Calculated properties

Q: What does r2SCAN, from the optical spectrum give for Ca3Tl5Sb (#193)?
A: The ħω_p (Drude) is 3.20 eV.

Task: estimate the r2SCAN+rVV10 result for LaLuGe (#129) (remark: the magnetic order is undecided).
Answer: magnetic moment per atom 0.5 μB/atom

Task: estimate the PBE result for SrMg2Sb2 (#164).
Answer: ρ 4.10 g/cm^3, ΔE vs. competing phases -163 meV/atom and atomization energy per atom 2.77 eV per atom
In the lab, SrMg2Sb2 (P-3m1) shows a density of 4.2 g/cm³ (Al2CaSi2 type, X-ray density).

Task: estimate the r2SCAN result for vanadium monoboride (#62) (spin polarization neglected).
Answer: K0 287 GPa

Task: estimate the LDA result for half-Heusler ScNiSb (+2.4% [001] uniaxial strain).
Answer: average volume per atom 18 Å³/atom

Task: estimate the rev-vdW-DF2 result for ZnGeO2 (#99).
Answer: calculated smallest direct gap 2.061 eV

Task: estimate the r2SCAN result for delta-TiH2 (Fm-3m) (-4.5% biaxial strain in the (001) plane).
Answer: average volume per atom 7 Å³/atom
In experiments on unstrained TiH2 (Fm-3m), the volume is 7.42 Å³/atom (diffraction).

Task: estimate the r2SCAN+U result for ordered FeGa0.75Al0.25O3 (#6).
Answer: ρ 5.09 g/cm^3

Q: What does PBE give for CrB-type scandium monosilicide?
A: The average volume per atom is 18 Å³/atom.

Q: What does r2SCAN give for AgSr2BiS4 (#65)?
A: The ρ is 5.10 g/cm^3, the ΔE vs. competing phases is 30 meV/atom and the atomization energy per atom is 3.93 eV per atom.

Task: estimate the HSE06 result for BiInSe2I (#160).
Answer: calculated direct band gap 1.48 eV

Q: What does PBE give for LuAuGe (#186)?
A: The average volume per atom is 20 Å³/atom.
Measurements on it find a volume of 19.68 Å³/atom (diffraction).

Q: What does r2SCAN give for LiCu2Ge (Fm-3m)?
A: The unit cell dimension a is 5.831 Å, the ρ is 6.924 g/cm^3 and the ⟨dNN⟩ is 2.525 Å.
When it is measured, a = 5.892 Å (diffraction).

Q: What does r2SCAN give for Sc4AlBN6 (#156)?
A: The orientationally averaged effective hole mass (harmonic average) is 4.621 m0.

Task: estimate the r2SCAN result for LiLaPd2 (#225).
Answer: E_form -0.5 eV per atom

Q: What does PET-OMat-S+D3(BJ) (machine-learned potential) give for a sheet of InGaS2 (two layers, turned 180°, S over Ga)?
A: The interlayer binding energy of the bilayer is 0.284 J/m^2.

Task: estimate the r2SCAN result for CaLaAlO4 (I4mm).
Answer: maximum zone-center phonon frequency without the nonanalytic correction 721 1/cm, wavenumber of the most intense infrared absorption band 178 1/cm, ratio of strongest-line to total infrared intensity (I_max/I_tot) 28 %, band strength A of the most intense infrared absorption 1677 km/mol per formula unit and total IR intensity per unit volume 70.93 km/mol per Å³

Q: What does r2SCAN give for chromium(III) chloride (#193)?
A: The magnetic moment per atom is 0.0 μB/atom.
Measurements on CrCl3 (R-3) find a saturation moment per atom of 0.72 μB (in a saturating field, magnetometry).

Task: estimate the CHGNet 0.3.0 (machine-learned potential) result for CsCl-type MgY (+1.6% [110] uniaxial strain).
Answer: wavenumber of the lowest-lying optical phonon at the Brillouin zone centre (negative if imaginary) 150.4 1/cm

Q: What does r2SCAN+U+rVV10 give for CdI2-type titanium dichloride?
A: The E_exf is 12.5 meV/Å².

Task: estimate the AM05 result for TiTaMo2 (#99).
Answer: E_form -0.1 eV per atom

Task: estimate the r2SCAN result for GdCuSi (P-6m2).
Answer: largest site-resolved magnetic moment 7.15 μB, volume magnetization μ0M 1.50 T, Fermi-level spin polarization magnitude 29 % and energy advantage of parallel spin alignment over the best alternative arrangement 39 meV per magnetic atom
In the lab, GdCuSi (AlB2 type, P6/mmm) shows a saturation moment per atom of 2.3 μB.

Task: estimate the PBEsol result for ordered Mg0.75Zn0.25O (#221) ((001)-plane biaxial strain: -1%).
Answer: K0 174 GPa

Task: estimate the r2SCAN result for CaPb3Cl4F4 (#99).
Answer: E_form -2.4 eV per atom

Task: estimate the r2SCAN+U result for NiCoSiO4 (#74).
Answer: K0 218 GPa

Task: estimate the r2SCAN+rVV10 result for KTh2Se6 (#71).
Answer: solar absorptance αs (flat surface) 63 %, localized surface plasmon resonance quality factor −ε1/ε2 at 633 nm 0.00 and reflectance at 633 nm 34 %

Task: estimate the r2SCAN, for one domain at 0 K result for BaNdO(BO3) (P-62m).
Answer: magnitude of the longitudinal piezoelectric coefficient d33 along c 0.0 pC/N

Task: estimate the r2SCAN result for CoAlV2O8 (#8).
Answer: calculated band gap Eg 1.1 eV

Task: estimate the r2SCAN result for a neutral Ta vacancy defect (VTa) (site 2 of 2) in TaWN2 (#25) (24-atom host supercell, chemical potentials taken from the elemental phases).
Answer: E_f 0.7 eV

Q: What does r2SCAN+rVV10 give for KLiO (#64)?
A: The EFG asymmetry parameter η at Li is 0.31 and the lithium-7 quadrupolar coupling is 0.616 MHz.

Task: estimate the r2SCAN+rVV10 result for Ca5Mn2AgBi5 (#5).
Answer: E_form -0.7 eV per atom

Q: What does PBEsol on HSE06 bands + spin-orbit coupling give for ordered Ga0.5Al0.5P (#115) ((110)-plane biaxial strain: +2.4%) (remark: doubtful)?
A: The out-of-plane component of the electron mobility μn under in-plane strain (300 K) is 132.6 cm2/V·s.